Calculated properties

DFT (r2SCAN) gives AgAlSe2 (space group R-3m, rhombohedral) a computed minimum direct band gap of 1.75 eV. In the lab, AgAlSe2 (I-42d) shows a band gap of 2.7 eV (powder, diffuse reflectance).
DFT (r2SCAN) gives La2NiC4 (space group Ibam, orthorhombic) a mean ε2 over 800–2500 nm (interband only, no Drude term) of 19.
r²SCAN+rVV10 with HSE06 band edges gives C2/m TiO(20-1) on P4/nmm LaOCl(001) (remark: this method failed a lab check: a barrier's change between two metals on one substrate) a ΦBn of 0.54 eV and a ΦBp of 5.06 eV.
DFT (r2SCAN) predicts that AsTe2 (space group C2/m) has a computed band gap Eg of 0.00 eV.
DFT (r2SCAN) gives ZrNb3C4(01-12) surface (space group R-3m, rhombohedral) (terminated by a half-occupied layer of ZrNb, with 2 C beneath) an out-of-plane displacement of outer zirconium atoms (positive away from the slab centre) of -0.03 Å and an out-of-plane displacement of outer niobium atoms (positive away from the slab centre) of -0.26 Å.
hybrid DFT (HSE06) gives Lu3BiSb2O6 (space group C2/m, monoclinic) a computed band gap Eg of 0.00 eV.
DFT (r2SCAN) predicts that YbPt2Si (space group Pnma) has an absorption cross section per unit volume of a small sphere in water from 400 to 700 nm of 16 μm²/μm³ and an absorption cross section per unit volume of a small sphere in water from 700 to 1350 nm of 5.9 μm²/μm³.
hybrid DFT (HSE06) gives TmP (space group Fm-3m, cubic) an undoped conductivity σ divided by scattering time τ at 300 K of 66 ×10¹⁸ per Ω m s, an undoped conductivity σ divided by scattering time τ at 600 K of 68 ×10¹⁸ per Ω m s and an undoped conductivity σ divided by scattering time τ at 900 K of 71 ×10¹⁸ per Ω m s.
r²SCAN+rVV10 with HSE06 band edges predicts that NaBr (100) grown on Se (10-10) has a valence band offset of NaBr with respect to Se of -1.49 eV and a conduction band offset of NaBr with respect to Se of 2.28 eV.
DFT (r2SCAN) gives AlN (space group R3m) an E − EWZ of 15.00 meV atom⁻¹.
DFT (r2SCAN) predicts that Y3Pd7Au2 (space group R-3m, rhombohedral) has a computed band gap with SOC of 0.00 eV.
DD-r²SCANH predicts that K3F2Br (space group Immm) (+4.5% uniaxial strain along [100]) has a computed direct gap Eg,dir of 8.421 eV.
DFT (r2SCAN) gives CaLa2Al (space group P4/mmm, tetragonal) a R at λ = 450 nm of 52 %, a R at λ = 550 nm of 56 %, a R at λ = 633 nm of 61 % and a R at λ = 650 nm of 61 %.
DFT (r2SCAN) gives Tb2BiO2 (space group I4/mmm) an O 2p orbital occupancy per atom of 4.8 and an O 2p-band center vs. EF (occupied states) of -4.82 eV.
r²SCAN with HSE06 band edges predicts that Vac_Bi in roterbärite (BiCuPdSe3) (in the growth that favours it most) has a defect formation energy of the 0 charge state for EF at the valence band edge of 1.73 eV and a defect formation energy of the -3 charge state for EF at the valence band edge of 3.49 eV.
r²SCAN+rVV10 gives SrLa5Se6 (space group C2/m, monoclinic) a mean ε2 over 800–2500 nm (interband only, no Drude term) of 4.9.